Calculated properties

crystal  symmetry  system  theory  remark  result  lab value
BaHfSbP  P4/nmm  -  r2SCAN+rVV10  -  V/N 30.8 Å3/atom  -
Bi$_2$ClF$_5$  Immm  -  r2SCAN shifted to the HSE06 gap  -  threshold energy for direct absorption of 1 per micrometer 5.25 eV; calculated onset energy in excess of the band gap E$_g$ 0.26 eV; threshold energy for direct absorption of 10 per micrometer 5.35 eV; direct absorption coefficient at 589 nm 0.00 per μm; ideal solar cell efficiency η (thickness L = 0.5 μm, direct absorption) 0.0 %  -
ZrTiSnS$_6$  P3m1  under uniaxial strain of +2% in the [11$\bar{2}$0] direction  HSE06+D3(BJ)  without LO-TO splitting  top zone-centre optical mode 388 cm^-1  -
glassy Ge$_{25}$Si$_{18}$Te$_{39}$S$_{18}$  -  -  r2SCAN with HSE06's shift  a learned potential made the glass  n(1550 nm) 3.215  -
Ba2SrO3  Immm  F on O's site, site 4j at 0.5 0 0.15, in the growth that favours it most  r2SCAN with HSE06 band edges  further charges may be stable  defect formation energy at mid-gap -1.21 eV  -
ordered CuIn$_{0.5}$Al$_{0.5}$Se$_2$  Ama2  -  AK13  -  R(589 nm) 22.88 %; refractive index n (λ = 589 nm) 2.771; extinction coefficient κ (λ = 589 nm) 0.388; refractive index n (λ = 193 nm) 2.544; extinction coefficient κ (λ = 193 nm) 1.519  -
BaZnOTe  P3m1  -  r2SCAN+rVV10  -  Ba 5p PDOS per atom integrated over occupied states 5.9; VBM-referenced center of mass of the occupied Ba 5p partial DOS -11.71 eV; Zn 3d PDOS per atom integrated over occupied states 9.9; VBM-referenced center of mass of the occupied Zn 3d partial DOS -6.33 eV; O 2p PDOS per atom integrated over occupied states 5.4; VBM-referenced center of mass of the occupied O 2p partial DOS -1.91 eV  -
Fe7Si  I4/mmm  (110) surface, ending in 4 Fe over Fe3Si  r2SCAN  -  workfunction 3.81 eV  -
Ba$_2$WO$_5$  Pnma  free carriers (electrons)  HSE06 with spin–orbit coupling  -  Seebeck coefficient S at T = 600 K and doping concentration 1e+18 cm⁻³ -714 μV/K; Seebeck coefficient S at T = 600 K and doping concentration 1e+19 cm⁻³ -516 μV/K; Seebeck coefficient S at T = 600 K and doping concentration 1e+20 cm⁻³ -317 μV/K; Seebeck coefficient S at T = 600 K and doping concentration 1e+21 cm⁻³ -113 μV/K  -
Rb$_3$Sb$_2$OCl$_{10}$  I4/mmm  -  r2SCAN+rVV10  -  Sb 5s contribution to N(E$_F$) in states per eV per Sb atom 0.65; Sb 5p contribution to N(E$_F$) in states per eV per Sb atom 0.006; O 2p contribution to N(E$_F$) in states per eV per O atom 0.008; Cl 3p contribution to N(E$_F$) in states per eV per Cl atom 0.24  -
FrK$_3$Cl$_4$  Cmmm  -  HSE06+BSE  -  ground-state direct-exciton binding energy 0.995 eV; E$_X$ (lowest bright state) 4.925 eV; index of refraction n at a wavelength of 589 nm accounting for electron-hole attraction 1.710  -
V$_3$Cr$_3$B$_8$  Pmm2  -  r2SCAN  -  bulk modulus B 275 GPa  -
LaAuGe  P6$_3$mc  positive charge carriers (holes)  r2SCAN with spin–orbit coupling  The undoped crystal's own electrons and holes change the coefficient by 10 μV/K or more up to 10²⁰ per cm³ at 300 K, up to 10²⁰ at 600 K and up to 10²¹ at 900 K, and the second set's often at heavier doping and lower temperature too. Those values, of which some even have their sign reversed, hang on the overlap, and on giving electrons and holes the same relaxation time. r2SCAN can close a real gap  Seebeck coefficient S at T = 300 K and doping concentration 1e+18 cm⁻³ -8 μV/K; Seebeck coefficient S at T = 300 K and doping concentration 1e+19 cm⁻³ -8 μV/K; Seebeck coefficient S at T = 300 K and doping concentration 1e+20 cm⁻³ -6 μV/K; Seebeck coefficient S at T = 300 K and doping concentration 1e+21 cm⁻³ 12 μV/K  -
La$_4$AgGa$_{12}$  Im$\bar{3}$m  -  r2SCAN  -  CIELAB lightness L* 86; colour parameter a* -4; CIE b* 3; CIE 1976 a,b chroma 5  -
rutile GeO2  P42/mnm  -  PET-OMat, Reuss's bound at 300 K, on a structure that the potential relaxed and DFT didn't  -  bulk modulus B 174 GPa  bulk modulus = 258 GPa (rutile, K' fixed at 7)
glassy 40.8Bi$_2$O$_3$-59.2PbO (mol%)  -  -  r2SCAN+rVV10  a learned potential made the glass; this method failed its lab check; its conductivities tend to be low  diffuson thermal conductivity (Allen-Feldman) at 300 K 0.369 W/(m·K); 300 K thermal diffusivity 0.204 mm²/s  -
Al$_2$Si$_2$O$_7$  C2/c  Al$_{Si}$ center, at the allowed chemical potentials that minimize its formation energy  r2SCAN with HSE06 band edges  -  defect formation energy at mid-gap 0.28 eV  -
Y$_4$Rh  I4$_1$/amd  -  r2SCAN  -  ħω_p 1.88 eV; Fermi velocity v$_F$ (rms) 2.08 ×10⁵ m/s; resistivity–mean free path product (ρλ) 31.0 ×10⁻¹⁶ Ω m²; minimum plasma frequency 1.74 eV; maximum plasma energy ħω_p 1.95 eV; resistivity–mean free path product along the best axis 28.1 ×10⁻¹⁶ Ω m²  -
ZnS  P3m1  -  r2SCAN  -  E above hull 0.0 meV/atom; atomization energy per atom 3.19 eV/atom; crystallographic density D$_x$ 4.13 g/cm3  ZnS (phase not stated): density = 4.11 g/cm³; ZnS (zincblende, F-43m): cohesive energy = 3.11 eV per atom
CaGe$_2$O$_3$  Pnma  (010) slab  r2SCAN+rVV10  -  γ$_{surf}$ 0.18 J m⁻²  -
Bi3AlO6  Cmc21  -  r2SCAN+rVV10  -  crystallographic density D$_x$ 8.57 g/cm3; energy above the convex hull of competing phases 84 meV/atom; atomization energy per atom 4.62 eV/atom  -
α-BiB$_3$O$_6$  C2  -  r2SCAN  -  calculated direct gap E$_g$^dir 4.96 eV; calculated E$_g$^SOC 4.00 eV  band gap = 4.55 eV (single crystal)
IrSbP  P21/c  Se on P's site, in the growth that favours it most  r2SCAN with HSE06 band edges  further charges may be stable  formation energy (charge +1, Fermi level at VBM) -0.02 eV; formation energy (charge 0, Fermi level at VBM) 0.99 eV; formation energy (charge -1, Fermi level at VBM) 1.97 eV  -
YScCu$_2$Ga$_2$  P$\bar{3}$m1  -  r2SCAN  metallic, and in good metals electrons carry most of the heat  κ$_e$ at 300 K (Wiedemann–Franz, PBEsol) 28 W/(m·K); bulk-to-shear modulus ratio 1.52; v$_l$ 5.38 km s⁻¹; sound velocity v$_T$ (shear mode) 3.19 km s⁻¹; mean sound speed 3.53 km s⁻¹; Θ$_D$ 403 K; κ$_{min}$ 0.96 W/(m·K)  -